{"compound": "(H3O)UO2(HSeO3)(SeO4)", "space_group": "P21/c, monoclinic", "method": "G0W0 from r2SCAN", "calculated G0W0 band gap [eV]": 6.43}
{"compound": "AlB2-type vanadium diboride", "system": "Gd(V) defect, 1 out of 8", "method": "DFT (PBEsol)", "electronic density of states near the Fermi level (within about 0.4 eV) [states/eV per atom]": 0.406, "spin polarization ratio near the Fermi energy [%]": -5.62, "total spin moment per cell [Bohr magnetons]": 6.556, "largest atomic spin magnetic moment [Bohr magnetons]": 6.738}
{"compound": "Tl2ZnCl2F2", "space_group": "C2/m, monoclinic", "method": "r2SCAN+rVV10 shifted to the HSE06 gap", "refractive index extrapolated to infinite wavelength": 1.97, "optical dielectric constant": 3.90, "index of refraction n for 589 nm light": 2.03, "Δn (long-wavelength limit)": 0.038, "birefringence value (Δn) at λ = 589 nm": 0.046, "Abbe's number": 25}
{"compound": "MgGaP (magnesium gallium phosphide)", "space_group": "P4/nmm, tetragonal", "method": "SevenNet-l3i5 (machine-learned potential)", "lowest ω_opt(Γ) (< 0 if imaginary) [cm^-1]": 36.25}
{"compound": "ordered Mg0.4Cd0.6Te0.2S0.8", "space_group": "I-4m2, tetragonal", "system": "Fe(Mg) defect, under the most favorable growth conditions for the defect", "method": "r2SCAN+rVV10 with HSE06 band edges", "formation energy (E_F = E_g/2) [eV]": 0.26}
{"compound": "intermetallic Ni5Pt2Cu", "space_group": "I4/mmm, tetragonal", "method": "r2SCAN meta-GGA", "magnetization M [μ_B/atom]": 0.53}
{"compound": "LiTl2PS4", "space_group": "Fddd", "method": "r2SCAN+rVV10", "electron effective mass along the a axis [mₑ]": 0.58, "m_e* along b [mₑ]": 0.65, "conduction-band effective mass along c [mₑ]": 2.7}
{"compound": "intermetallic Ba3LaAg4", "space_group": "P4/mmm, tetragonal", "method": "PET-OMat-S (machine-learned potential)", "remark": "without LO-TO splitting", "top zone-centre optical mode [cm^-1]": 94}
{"compound": "Mg3ZrPt4", "space_group": "P4/mmm", "method": "r2SCAN meta-GGA", "density [g/cm³]": 12.2}
{"compound": "BaMo2O2(P2O7)2", "space_group": "P21/c, monoclinic", "method": "r2SCAN+U", "cell volume per atom [Å^3/atom]": 13.3, "experimental value": "volume 13.17 Å³/atom (diffraction)"}
{"compound": "Sr2MgTeO6", "space_group": "C2/m, monoclinic", "system": "Va(Mg) defect, under the most favorable growth conditions for the defect", "method": "r2SCAN with HSE06 band edges", "formation energy (charge +2, Fermi level at VBM) [eV]": 2.21, "formation energy (charge -1, Fermi level at VBM) [eV]": 4.54, "formation energy (charge -2, Fermi level at VBM) [eV]": 5.84}
{"compound": "R-3c GaF3(01-12) on P21/c TaON(100)", "method": "r2SCAN+rVV10", "W_sep [J m⁻²]": 1.70, "minimum interfacial distance [angstrom]": 1.95, "interfacial dipole [eV]": 2.04}
{"compound": "LaCuOTe (lanthanum copper oxytelluride)", "space_group": "P4/nmm, tetragonal", "method": "r2SCAN meta-GGA", "conduction-band effective mass [mₑ]": 0.48}
{"compound": "P-4m2 CdZnTe2(100) [zincblende (110)] on I-42d ZnSnSb2(110)", "method": "r2SCAN+rVV10 with dielectric-dependent hybrid r2SCAN band edges", "remark": "not checked against measurements", "valence band offset E_v(film) − E_v(substrate) [eV]": -0.89, "conduction band offset E_c(film) − E_c(substrate) [eV]": 0.60}
{"compound": "Sr4ScMoO8", "space_group": "P2/m", "method": "r2SCAN+U", "magnetization M [μ_B/atom]": 0.00}
{"compound": "InGa5", "space_group": "Immm", "method": "r2SCAN meta-GGA", "real dielectric function ε_1(633 nm)": -39, "ε″(633 nm)": 31}
{"compound": "intermetallic Co3Pt2PdNi2", "space_group": "Pmmm, orthorhombic", "system": "[001] axis strained uniaxially by +1.2%", "method": "PBEsol+DMFT", "largest long-lived d-shell local moment in the paramagnetic state [Bohr magnetons]": 1.560, "instantaneous d-shell moment (maximum over sites) [Bohr magnetons]": 1.885, "quasi-particle mass in units of the bare band mass": 3.752}
{"compound": "Pt5AlP (platinum aluminum phosphide)", "space_group": "P4/mmm, tetragonal", "method": "r2SCAN meta-GGA", "total e–ph coupling constant": 0.15, "relative contribution of the three lowest phonon branches to λ [%]": 39, "superconducting T_c [K]": 0.00, "T_c^aniso [K]": 0.00, "renormalized Sommerfeld coefficient γ_0(1 + λ_ep) [mJ/(K² mol of formula units)]": 2.4, "spin-summed density of states at the Fermi energy [per eV per atom]": 0.13}
{"compound": "Tl3LaSb2Te6", "space_group": "C2/m", "method": "r2SCAN+rVV10", "energy above hull (E_hull) [meV/atom]": 19, "E_coh [eV per atom]": 3.25, "density [g/cm³]": 7.01, "formation enthalpy with spin-orbit coupling [eV per atom]": -0.551}
{"compound": "PbBiNpO6 (lead bismuth neptunium oxide)", "space_group": "P42nm, tetragonal", "method": "r2SCAN shifted to the HSE06 gap", "calculated absorption onset relative to the band gap [eV]": 0.89, "threshold energy for direct absorption of 10 per micrometer [eV]": 3.25, "absorption coefficient at 589 nm from direct transitions [per μm]": 0.00, "ideal solar cell efficiency for a 0.5 μm thick absorber with direct absorption only [%]": 5.0}
{"compound": "Tl2Au2P2Se6", "space_group": "C2/m, monoclinic", "system": "valence-band holes", "method": "HSE06 with spin–orbit coupling", "peak thermoelectric power factor per relaxation time at 300 K [×10¹⁰ W/(m K² s)]": 12, "peak thermoelectric power factor per relaxation time at 600 K [×10¹⁰ W/(m K² s)]": 23, "peak thermoelectric power factor per relaxation time at 900 K [×10¹⁰ W/(m K² s)]": 29}
{"compound": "TlLaSnCl6 (thallium lanthanum tin chloride)", "space_group": "P-31c, trigonal", "method": "r2SCAN+rVV10", "calculated SOC-corrected minimum direct gap [eV]": 3.45}
{"compound": "ScFeO3", "space_group": "Amm2", "system": "on the lattice of TiFeO3", "method": "HSE06 hybrid DFT", "lowest ω_opt(Γ) (< 0 if imaginary) [cm^-1]": 169.7}
{"compound": "intermetallic LiAl7", "space_group": "P4/mmm, tetragonal", "method": "anisotropic Eliashberg theory in r2SCAN", "anisotropic Eliashberg T_c (r2SCAN, with any spin-orbit correction) [K]": 0.8}